ThIn (Pbcm, 24 atoms per cell, diffraction) by measurement -> volume of the unit cell 701.3 Å³, or 29.22 Å³ per atom
Lu (cph, P63/mmc, 2 atoms per cell) by measurement -> volume of the unit cell 58.88 Å³, or 29.44 Å³ per atom